First-principles data

crystal	space group	case	method	V/N [Å³ per atom]	experiment
Sn3Si2	R3m	+1.6% uniaxial strain along [11-20]	N12	28.4	-
SiU₃	I4/mcm, tetragonal	ε_biax = +0.8% in the (100) plane	HSE06	18.8	unstrained SiU3 (I4/mcm): volume = 19.77 Å³/atom (diffraction)
AlRu₇	P6̄m2, hexagonal	-	r2SCAN	13.5	-
Ge₄IrLa₂Pd₃	P4mm, tetragonal	-	r2SCAN	19.3	-